Computed values

Q: What does r2SCAN give for ThPt₂Ge₂ (P4/nmm, tetragonal)?
A: The shear elastic modulus is 46 GPa.

Task: estimate the r2SCAN0 result for Cu₂NiSn (Fm3̄m, cubic).
Answer: average volume per atom 13.4 Å^3/atom
Experiment gives it a volume of 13.26 Å³/atom (diffraction).

Q: What does r2SCAN+rVV10 give for amorphous Sb-Se-As (36 at.% Se and 28 at.% As, balance Sb) (remark: a learned potential made the glass; this method failed its lab check; its conductivities tend to be low)?
A: The κAF(600 K) is 0.168 W/mK.

Q: What does r2SCAN + SOC give for positive charge carriers (holes) in C₄H₆ClCuN₁₀ (P2/c, monoclinic) (remark: The undoped crystal's own electrons and holes change the coefficient by 10 μV/K or more up to 10¹⁸ per cm³ at 300 K, up to 10²⁰ at 600 K and up to 10²⁰ at 900 K, and the second set's often at heavier doping and lower temperature too. Those values hang on the gap, and on giving electrons and holes the same relaxation time. r2SCAN usually makes a gap too narrow. HSE06 gives these bands a gap of 1.34 eV; The holes are so heavy that they may hop rather than move in bands, which the calculation assumes)?
A: The maximum S²σ/τ at 300 K is 9.6 ×10¹⁰ W/(m K² s), the maximum S²σ/τ at 600 K is 9.4 ×10¹⁰ W/(m K² s) and the maximum S²σ/τ at 900 K is 8.2 ×10¹⁰ W/(m K² s).

Task: estimate the r2SCAN result for AgIn4Ga (I4/mcm).
Answer: intraband plasma frequency 6.20 eV, square root of the mean-square Fermi velocity 9.60 ×10⁵ m/s, λ × ρ0 13.3 ×10⁻¹⁶ Ω m², smallest principal plasma frequency 6.12 eV, maximum Drude plasma frequency 6.37 eV and ρ0λ along the best axis 12.3 ×10⁻¹⁶ Ω m²

Q: What does r2SCAN give for cubic Laves phase DyAl₂?
A: The density of states at the Fermi level is 0.69 per eV per atom.

Task: estimate the r2SCAN with HSE06 band edges result for Cl on O's site in monoclinic AlNbO4 (C2/m) (site 4i at 0.14 0 0.03).
Answer: number of unpaired spins in charge state +1 0.00 and number of unpaired spins in charge state 0 1

Task: estimate the r2SCAN result for CaRuGa₄ (Pmma, orthorhombic).
Answer: bare conduction-electron plasma energy Ep 4.04 eV, minimum unscreened plasma energy over polarizations 2.58 eV, lowest bulk plasmon energy 14.20 eV, opaque-surface solar absorptance α_sol 46 %, fraction of daylight transmitted by a 10-nm-thick film 21 % and hyperbolic spectral bandwidth Δ(ħω) 0.00 eV